ordered In₀.₄Ga₀.₆P₀.₆As₀.₄ in R3m by DFT (PBEsol) -> volume 23.2 Å³/atom
CuPdPt₂O₆ in Cmmm by r2SCAN meta-GGA -> volume 11.1 Å³/atom
Li₂In₂SiS₆ in Cc by rVV10 -> volume 22.3 Å³/atom; vs experiment: volume 21.87 Å³/atom (296 K, diffraction)
AlGaNAs in Pmm2, Pmm2 order with 67% unlike pairs by r2SCAN meta-GGA -> volume 16.1 Å³/atom
LiCdNp2O8 in Cmm2 by r2SCAN+U -> volume 13.3 Å³/atom
HfZrTa2V4Ge4 in I4mm by vdW-DF3-opt2 -> volume 15.7 Å³/atom
ordered HgS₀.₂₅Se₀.₅Te₀.₂₅ in R3m, biaxial ε∥ = +0.75%, (101̄0) plane by Stillinger-Weber (force field) -> volume 28.8 Å³/atom
LiFeF₄ in Cmmm, -0.8% [100] uniaxial strain by r2SCAN+rVV10 -> volume 10.5 Å³/atom
GaHf₃N₅ in C2/m by r2SCAN meta-GGA -> volume 12.4 Å³/atom
MoPd8 in I4/mmm, +0.75% biaxial strain in the (001) plane by r2SCAN meta-GGA -> volume 14.9 Å³/atom
PbRuO₃ in Pnma, external pressure of 6 GPa by HSE06 hybrid DFT (remark: doubtful) -> volume 11.9 Å³/atom
CoNiSi₄ in P4/mmm by DFT (PBEsol) -> volume 12.6 Å³/atom
Sc4FeBe in P2/m by r2SCAN meta-GGA -> volume 19.7 Å³/atom
SrAg₂Te₂ in I4/mmm by PET-OMAD-S (machine-learned potential) -> volume 26.6 Å³/atom
TaTiRu₂ in Pmma by PET-MAD-S 1.6 (machine-learned potential) -> volume 15.4 Å³/atom
La₂NiAl in R3m by r2SCAN meta-GGA -> volume 24.5 Å³/atom